Within HSE06, Y₃MgAlS₇ (space group P6₃, no. 173) is found to have a computed least direct gap of 3.84 eV and a computed band gap with spin-orbit coupling of 3.48 eV.
LiCuMnCl₆ (space group P4₂nm, no. 102) was studied in HSE06, where its computed least direct gap equals 2.24 eV.
Cs₂HgTiS₄ (space group Fddd, no. 70) was studied in r2SCAN+rVV10, where its computed least direct gap equals 2.81 eV and its computed band gap with spin-orbit coupling equals 2.76 eV.
SrAlNbO₅ (space group C2/c, no. 15) was studied in HSE06, where its computed least direct gap equals 4.83 eV and its computed band gap with spin-orbit coupling equals 4.72 eV.
MoO₂ (space group Pnma, no. 62) was studied in HSE06, where its computed least direct gap equals 1.64 eV and its computed band gap with spin-orbit coupling equals 1.64 eV.
PmTb₄N₅ (space group I4/m, no. 87) was studied in HSE06 (remark: 4f levels left out), where its computed least direct gap equals 1.04 eV.
Within HSE06, Ba₂XeO₆ (space group P3̄m1, no. 164) is found to have a computed least direct gap of 3.78 eV and a computed band gap with spin-orbit coupling of 3.74 eV.
Co(ClO₄)₂ (space group R3̄, no. 148) was studied in HSE06, where its computed least direct gap equals 4.99 eV.
TlPuVO₆ (space group C2, no. 5) was studied in HSE06, where its computed least direct gap equals 2.74 eV.
Within HSE06, Pb₂HgUO₈ (space group Pmmm, no. 47) is found to have a computed least direct gap of 1.36 eV.
ZnSiAsP (space group Cc, no. 9) was studied in HSE06, where its computed least direct gap equals 1.79 eV.
LiFe2I6 (space group C2/c) was studied in HSE06, where its computed least direct gap equals 2.03 eV.
Measurements on MnI2 (P-3m1) find a band gap of 4.4 eV (film, 1 layer, scanning tunnelling microscopy and spectroscopy). MnI₂ (space group P3̄m1, no. 164) was studied in HSE06+D3 (remark: D3 may have made this false), where its computed least direct gap equals 3.63 eV.
W₄SbAs₂Se₈ (space group P1̄, no. 2) was studied in HSE06, where its computed least direct gap equals 1.54 eV and its computed band gap with spin-orbit coupling equals 1.08 eV.
Li2Cr2O7 (space group P-1) was studied in HSE06, where its computed least direct gap equals 3.85 eV.
Within HSE06, K₂OsF₆ (space group P3̄m1, no. 164) is found to have a computed least direct gap of 2.31 eV.
AgAuF₅ (space group P1̄, no. 2) was studied in HSE06, where its computed least direct gap equals 2.51 eV.
Sc₂TeSe₂ (space group Immm, no. 71) was studied in HSE06+D3, where its computed least direct gap equals 1.96 eV, its computed band gap with spin-orbit coupling equals 0.89 eV, its density equals 4.95 g/cm³ and its energy above competing phases equals 50 meV/atom.
Within HSE06, Ca₂AgScTe₄ (space group P2/m, no. 10) is found to have a computed least direct gap of 1.27 eV, a computed band gap with spin-orbit coupling of 0.76 eV and a computed least direct gap with spin-orbit coupling of 0.98 eV.
Tl₂CeSe₂Cl₂ (space group I4/mmm, no. 139) was studied in HSE06, where its computed least direct gap equals 1.25 eV, its computed band gap with spin-orbit coupling equals 1.03 eV and its computed least direct gap with spin-orbit coupling equals 1.03 eV.
FrS2AtO8 (space group C2/m) was studied in r2SCAN, where its computed least direct gap equals 3.21 eV, its computed band gap with spin-orbit coupling equals 3.01 eV and its computed least direct gap with spin-orbit coupling equals 3.20 eV.
Within HSE06, ramanite-(Rb) (RbB₅O₆(OH)₄·2H₂O) is found to have a computed least direct gap of 7.50 eV and a computed band gap with spin-orbit coupling of 7.50 eV.
Within GW (G0W0@r2SCAN), Cd₂TeSe (space group P4̄m2, no. 115) is found to have a computed least direct gap of 1.59 eV, a quasiparticle weight at valence top of 0.76, a quasiparticle weight at conduction bottom of 0.79, a computed band gap with spin-orbit coupling of 1.38 eV and a computed least direct gap with spin-orbit coupling of 1.38 eV.
Within HSE06, ZnGaAlF₆ (space group P312, no. 149) is found to have a computed least direct gap of 5.72 eV and a computed band gap with spin-orbit coupling of 5.53 eV.